DFT results

Task: estimate the vdW-DF3-opt2 result for SrSi2-type barium disilicide.
Answer: volume per atom 25.3 A^3/atom
Experimentally, BaSi2 (P-3m1) has a volume of 25.20 Å³/atom (diffraction).

Q: What does DFT-r2SCAN give for MgAlBO₄ [P2₁/m]?
A: The volume per atom is 8.6 A^3/atom.
Experimentally, MgAlBO4 (Pnma) has a volume of 8.66 Å³/atom (diffraction).

Q: What does HSEsol give for B2 rhodium aluminide [Pm3̄m]?
A: The volume per atom is 12.8 A^3/atom.

Task: estimate the HSE06+D3 result for ordered Sc₂Se₁.₅Te₁.₅ [C2/m].
Answer: volume per atom 27.3 A^3/atom

Q: What does r2SCAN+U give for BiCo₃O₈ [P2₁]?
A: The volume per atom is 11.7 A^3/atom.

Task: estimate the PET-MAD-S 1.6 (machine-learned potential) result for ordered TiP₀.₅Sb₀.₅ [P6₃/mmc].
Answer: volume per atom 17.9 A^3/atom

Q: What does DFT-r2SCAN give for Ta2Mn3Ru [P63/mmc]?
A: The volume per atom is 14.3 A^3/atom.

Task: estimate the DFT-PBEsol result for WPt4Ag3 [I4/mmm].
Answer: volume per atom 15.6 A^3/atom

Task: estimate the DFT-PBEsol result for Ta5Co [Cmmm].
Answer: volume per atom 16.4 A^3/atom

Task: estimate the DFT-HSE06 result for Mg2CdSc6Zn3 [Cmmm].
Answer: volume per atom 20.8 A^3/atom

Q: What does DFT-r2SCAN give for trinickel phosphide (Ni₃P) [I4̄]?
A: The volume per atom is 10.6 A^3/atom.
In the lab, it shows a volume of 10.98 Å³/atom (diffraction).

Task: estimate the DFT-r2SCAN result for Pt6GaGe [I-42m].
Answer: volume per atom 15.1 A^3/atom

Task: estimate the DFT-r2SCAN result for Rb₃Li₂F₆ [Fmmm].
Answer: volume per atom 16.1 A^3/atom

Q: What does DFT-r2SCAN give for Ba₂Au₇Ge [P4̄m2]?
A: The volume per atom is 24.4 A^3/atom.

Q: What does PBE0 give for Pb4SnS2Se3 [R-3m]?
A: The volume per atom is 27.9 A^3/atom.

Task: estimate the PET-OMat-S (machine-learned potential) result for LiNbCoAl [P4̄3m].
Answer: volume per atom 13.7 A^3/atom

Task: estimate the DFT-r2SCAN result for LaInO [P4/nmm].
Answer: volume per atom 24.8 A^3/atom

Q: What does PET-OMat-S (machine-learned potential) give for AgInSeTe [R3m]?
A: The volume per atom is 32.0 A^3/atom.

Task: estimate the DFT-PBEsol result for Ag2AuIn [P4/mmm].
Answer: volume per atom 17.8 A^3/atom

Task: estimate the DFT-HSE06 result for dimanganese nitride (Mn₂N) [P6₃/mmc] (+1.2% isotropic strain within the (0001) plane).
Answer: volume per atom 8.6 A^3/atom

Task: estimate the DFT-PBEsol result for PdAu [R3̄m] (remark: doubtful: two programs disagree under PBEsol).
Answer: volume per atom 15.8 A^3/atom

Q: What does MACE-MPA-0 (machine-learned potential) give for LaAu₂ZnPb [P4/nmm]?
A: The volume per atom is 24.5 A^3/atom.

Q: What does DFT-r2SCAN give for SrHfAs₂ [R3̄m]?
A: The volume per atom is 24.6 A^3/atom.

Q: What does DFT-PBEsol give for Ce₄Pt₃GeIn₂ [Amm2]?
A: The volume per atom is 22.5 A^3/atom.

Q: What does DFT-r2SCAN give for ScZrCSe [P-3m1]?
A: The volume per atom is 16.4 A^3/atom.

Task: estimate the DFT-r2SCAN result for HgAlF₅ [Immm].
Answer: volume per atom 13.7 A^3/atom

Task: estimate the r2SCAN+rVV10 result for CoNb2O6 [P42/mnm].
Answer: volume per atom 11.3 A^3/atom
When CoNb2O6 (Pbcn) is measured, the volume is 11.32 Å³/atom (diffraction).

Q: What does PET-MAD-S 1.6+D3(BJ) (machine-learned potential) give for tricalcium tungstate (Ca₃WO₆) [C2/m] (under uniaxial strain of +1.5% in the [100] direction)?
A: The volume per atom is 13.0 A^3/atom.
Experimentally, unstrained Ca3WO6 (P21/c) has a volume of 12.91 Å³/atom (diffraction).

Q: What does DFT-r2SCAN give for Ti₃Au₄Zn₂ [C2/m]?
A: The volume per atom is 16.3 A^3/atom.

Q: What does PET-OMAD-S (machine-learned potential) give for ordered NaSi₀.₇₅Ge₀.₂₅ [Pmm2] (+1% isotropic strain within the (010) plane)?
A: The volume per atom is 23.9 A^3/atom.

Task: estimate the PET-MAD-S 1.6+D3(BJ) (machine-learned potential) result for C₄H₃IN₂ [Pnma].
Answer: volume per atom 13.0 A^3/atom

Task: estimate the r2SCAN+rVV10 result for C₁₅H₁₆O₅ [P1̄].
Answer: volume per atom 8.6 A^3/atom